Computed values

La3PtGa3 intermetallic (Imm2) by r2SCAN → cell volume per atom 26.1 A^3/atom
Mg3S2SeTe3Zn3 (Cm) by PBEsol → cell volume per atom 26.0 A^3/atom
rutile-type O2W by r2SCAN → cell volume per atom 11.0 A^3/atom; vs experiment: O2W (P21/c): volume = 11.09 Å³/atom (diffraction)
Ge5Si2C (Cmm2) by HSEsol → cell volume per atom 18.4 A^3/atom
Ge2LaPtSi (I4mm) by HSE06 → cell volume per atom 19.4 A^3/atom
strontium mercury antimonide (Sr3Hg3Sb4) (I-43d) by r2SCANh → cell volume per atom 29.6 A^3/atom
Y3PtPd2Sn3 intermetallic (P-62m) by PBEsol → cell volume per atom 21.1 A^3/atom
AsIn3NP (P3m1) by SevenNet-0 (machine-learned potential) → cell volume per atom 23.7 A^3/atom